Calculated properties

r²SCAN, from the elastic constants run on orthorhombic MgSiN2 (space group Pna21) finished: polycrystalline longitudinal sound velocity = 10.36 km/s, polycrystalline shear wave velocity vs = 6.01 km/s, elastic Debye temperature = 901 K; vs experimental value: longitudinal speed of sound = 10.33 km/s (polycrystal), transverse speed of sound = 5.99 km/s (polycrystal), Debye temperature = 900 K (polycrystal, from elastic constants)